Calculated properties

Experimentally, unstrained CdNi3N (Pm-3m) has a volume of 11.40 Å³/atom (diffraction).
Task: estimate the GGA-PBEsol result for antiperovskite CdNi$_3$N (+2% (001) biaxial strain).
Answer: mean atomic volume 11.2 A^3/atom

As measured, unstrained Bi2Se3 (tetradymite, R-3m) has a band gap of 0.27 eV (298 K).
Q: What does DFT-LDA give for Bi2Se3 (Pnma) (-1.6% biaxial strain in the (010) plane)?
A: The theoretical min. direct gap is 0.721 eV.